- NH4H2PO4 (H2_2 (KH2PO4 type), I-42d, 48 atoms per cell): cell volume (measured) 429.8 Å³, or 8.95 Å³ per atom
- H12C12N2O7 (P21212, 66 atoms per cell, 296 K, diffraction): cell volume (measured) 633.7 Å³, or 9.60 Å³ per atom
- BaAl9Fe2 (P6/mmm, Z = 1, 300 K, neutron powder diffraction): cell volume (measured) 219.1 Å³, or 18.26 Å³ per atom
- (NH4)6Sb4F12(SO4)3 (trigonal, P3, 183 atoms per cell, single crystal, 298 K, X-ray diffraction): cell volume (measured) 1911 Å³, or 10.44 Å³ per atom
- H4C6SIClO2 (P21/c, 60 atoms per cell, 93 K, diffraction): cell volume (measured) 851.3 Å³, or 14.19 Å³ per atom
- CoFe2O4 (spinel, Fd-3m, Z = 8): cell volume (measured) 591 Å³, or 10.55 Å³ per atom
- HgBa2Ca3Cu4O10 (P4/mmm, Z = 1): cell volume (measured) 283 Å³, or 14.15 Å³ per atom
- Li2In2SiS6 (Cc, 44 atoms per cell, 296 K, diffraction): cell volume (measured) 962.1 Å³, or 21.87 Å³ per atom